{"formula": "ZnNi6Ge", "sg": "P-6m2", "xc": "r2SCAN", "E above hull [meV/atom]": 22, "cohesive energy [eV/atom]": 4.32, "electronic DOS g(E_F) [per eV per atom]": 0.71, "bare electronic specific heat coefficient γ [mJ/(mol K²)]": 13.44, "theoretical density [g cm⁻³]": 9.22}
{"formula": "Ir2Th", "sg": "Fd-3m", "xc": "r2SCAN", "E above hull [meV/atom]": 7, "cohesive energy [eV/atom]": 7.59, "electronic DOS g(E_F) [per eV per atom]": 1.04, "bare electronic specific heat coefficient γ [mJ/(mol K²)]": 7.38, "theoretical density [g cm⁻³]": 18.11, "formation enthalpy with spin-orbit coupling [eV/atom]": -0.883, "lab value": "formation enthalpy -234 kJ/mol (high-temperature direct synthesis calorimetry)"}
{"formula": "RhIr2Fe", "sg": "I-4m2", "xc": "PBEsol+DMFT", "Sommerfeld coefficient γ [mJ/(mol K²)]": 31.096}
{"formula": "NbSe2", "sg": "P63/mmc", "case": "on the lattice of CuSe2", "xc": "PBEsol+DMFT", "Sommerfeld coefficient γ [mJ/(mol K²)]": 10.617, "lab value": "unstrained NbSe2 (2H, P63/mmc): Sommerfeld coefficient 18.51 mJ/(mol K²)"}
{"formula": "Pd3Cu2Te4", "sg": "R-3m", "xc": "PET-MAD, harmonic, on a structure that the potential relaxed and DFT didn't", "first phononic band gap edge ratio from a machine-learned interatomic potential (upper/lower, 1 when there is no gap)": 1.2, "MLIP zero-point energy E_ZPE [meV/atom]": 19.4, "vibrational entropy at 298 K from a machine-learning potential [J/(mol K)]": 403.2}
{"formula": "Y6AlSe3", "sg": "P21/m", "xc": "r2SCAN+rVV10", "E above hull [meV/atom]": 84, "cohesive energy [eV/atom]": 5.05, "electronic DOS g(E_F) [per eV per atom]": 0.53, "bare electronic specific heat coefficient γ [mJ/(mol K²)]": 12.4, "theoretical density [g cm⁻³]": 5.01}
{"formula": "NbO-type WN", "xc": "r2SCAN", "softest optical mode frequency at q = 0 (negative if unstable) [cm⁻¹]": 121.0, "directionally averaged linear coefficient of thermal expansion (CTE) at 300 K [×10⁻⁶ K⁻¹]": 4.639, "mode-averaged Grüneisen parameter at T = 300 K": 1.920, "Cp (300 K) [J/(mol K)]": 38.06, "298.15 K entropy [J/(mol K)]": 42.28}
{"formula": "quadruple perovskite CdBi2Cs4Cl12", "xc": "r2SCAN+rVV10", "phonon entropy S_ph(50 K) [J/(mol K)]": 211, "phonon entropy S_ph(100 K) [J/(mol K)]": 439, "phonon entropy S_ph(200 K) [J/(mol K)]": 726, "phonon entropy S_ph(298 K) [J/(mol K)]": 904, "phonon entropy S_ph(600 K) [J/(mol K)]": 1231, "phonon entropy S_ph(1000 K) [J/(mol K)]": 1472}
{"formula": "Cs2MgPd3F12", "sg": "R-3m", "xc": "r2SCAN", "E above hull [meV/atom]": 31, "cohesive energy [eV/atom]": 3.70, "electronic DOS g(E_F) [per eV per atom]": 0.06, "bare electronic specific heat coefficient γ [mJ/(mol K²)]": 2.7, "theoretical density [g cm⁻³]": 4.60}
{"formula": "TaFeO4", "sg": "Cmmm", "xc": "a learned potential, harmonic, on a structure that the potential relaxed and DFT didn't", "first phononic band gap edge ratio from a machine-learned interatomic potential (upper/lower, 1 when there is no gap)": 1, "MLIP zero-point energy E_ZPE [meV/atom]": 69.0, "vibrational entropy at 298 K from a machine-learning potential [J/(mol K)]": 111.6}
{"formula": "Hf3Nb3GeSi2", "sg": "P-62m", "xc": "PBEsol+DMFT", "Sommerfeld coefficient γ [mJ/(mol K²)]": 11.781}
{"formula": "TiPt2S3Se3", "sg": "P3m1", "case": "-3% biaxial strain in the (0001) plane", "xc": "PBEsol+DMFT", "Sommerfeld coefficient γ [mJ/(mol K²)]": 1.197}
{"formula": "Gd5Pb3", "sg": "P63/mcm", "xc": "r2SCAN", "E above hull [meV/atom]": 0.0, "cohesive energy [eV/atom]": 4.27, "electronic DOS g(E_F) [per eV per atom]": 0.30, "bare electronic specific heat coefficient γ [mJ/(mol K²)]": 5.76, "theoretical density [g cm⁻³]": 9.56, "formation enthalpy with spin-orbit coupling [eV/atom]": -0.723}
{"formula": "Al2InP2Sb", "sg": "Imm2", "xc": "r2SCAN", "softest optical mode frequency at q = 0 (negative if unstable) [cm⁻¹]": 68.36, "directionally averaged linear coefficient of thermal expansion (CTE) at 300 K [×10⁻⁶ K⁻¹]": 4.346, "mode-averaged Grüneisen parameter at T = 300 K": 0.619, "Cp (300 K) [J/(mol K)]": 132.30, "298.15 K entropy [J/(mol K)]": 168.48}
{"formula": "Rh2LaSi2N", "sg": "I4/mmm", "xc": "PBEsol+DMFT", "Sommerfeld coefficient γ [mJ/(mol K²)]": 4.956}
{"formula": "NbTiZrHf", "sg": "P4mm", "xc": "r2SCAN", "E above hull [meV/atom]": 105, "cohesive energy [eV/atom]": 5.70, "electronic DOS g(E_F) [per eV per atom]": 1.26, "bare electronic specific heat coefficient γ [mJ/(mol K²)]": 11.84, "theoretical density [g cm⁻³]": 8.39, "formation enthalpy with spin-orbit coupling [eV/atom]": 0.084}